Simulation summary

## CaIn2Se2 (R-3m, rhombohedral)
r2SCAN+rVV10 results
average volume per atom: 27 Å³/atom

## PrAgSn (P63mc, hexagonal)
r²SCAN results
average volume per atom: 26 Å³/atom

## CsNa2Sb (Fm-3m, cubic)
HSE results
average volume per atom: 33 Å³/atom

## TiN (Pm-3m, cubic)
SCAN+rVV10 results
average volume per atom: 12 Å³/atom
experiment: TiN (Fm-3m): volume 9.51 Å³/atom (diffraction)